Benchmark for tetragonal TiH2

Heat capacity at 300 K
- calculated, PET-OMAD-S (machine-learned potential): 28 J/(K mol TiH2)
- calculated, PBEsol: 27.76 J/(K mol TiH2)
- calculated, r2SCAN, quasi-harmonic to first order, at constant pressure: 29.1 J/(K mol TiH2)
- calculated, PBEsol, quasi-harmonic to first order, at constant pressure: 28.8 J/(K mol TiH2)
- calculated, LDA: 27.3 J/(K mol TiH2)
- lab: 30.3 J/(mol K) (heat capacity, 298.15 K)
- lab: 30.12 J/(mol K) (heat capacity, 295 K, quoted literature value)

Lattice constant c
- calculated, PBE: 4.205 Å
- calculated, r2SCAN: 4.173 Å
- calculated, PBEsol: 4.135 Å
- lab: 4.27 Å (80 K)
- lab: 4.391 Å
- lab: 4.267 Å (diffraction)

Bulk modulus
- calculated, SevenNet-l3i5 (machine-learned potential): 159.7 GPa
- calculated, PBEsol: 150.7 GPa
- calculated, PET-OMat-S (machine-learned potential): 129.9 GPa
- calculated, PET-OMAD-S (machine-learned potential): 138.8 GPa
- calculated, LDA: 158.7 GPa
- calculated, r2SCAN: 149 GPa
- calculated, PBE: 140.4 GPa
- lab: 142 GPa (powder, synchrotron X-ray diffraction to 90 GPa)
- lab: 146 GPa (powder, synchrotron X-ray diffraction in a diamond anvil cell to 34 GPa)

Density
- calculated, derived from the RPA on the volume (on r2SCAN's orbitals): 3.86 g/cm³
- calculated, r2SCAN: 3.89 g/cm³
- calculated, PBEsol: 3.968 g/cm³
- calculated, PBE: 3.841 g/cm³
- calculated, r2SCAN+rVV10: 3.91 g/cm³
- lab: 3.9 g/cm³ (tetragonal)
- lab: 3.91 g/cm³ (face-centred tetragonal)
- lab: 3.779 g/cm³ (tetragonal, 79 K)

Entropy at 300 K
- calculated, PET-OMAD-S (machine-learned potential): 27.63 J/(K mol TiH2)
- calculated, LDA: 26.23 J/(K mol TiH2)
- calculated, PBEsol: 27.02 J/(K mol TiH2)
- lab: 29.7 J/(mol K) (standard entropy, 298.15 K)